Computed values

Task: estimate the r2SCAN+rVV10 result for BaPbHgO2Br2 (Cm, No. 8).
Answer: mean atomic volume 24.5 Å³ per atom

Q: What does r2SCAN meta-GGA give for Ba12SrCa3 (P4/mmm, No. 123)?
A: The mean atomic volume is 61.9 Å³ per atom.

Q: What does r2SCAN meta-GGA give for Zr2MoGe2 (P4/mbm, No. 127)?
A: The mean atomic volume is 17.9 Å³ per atom.

Experiment gives C7H7MgNO6 (C2/c) a volume of 9.51 Å³/atom (100 K, diffraction).
Q: What does r2SCAN+rVV10 give for C7H7MgNO6 (C2/c)?
A: The mean atomic volume is 9.1 Å³ per atom.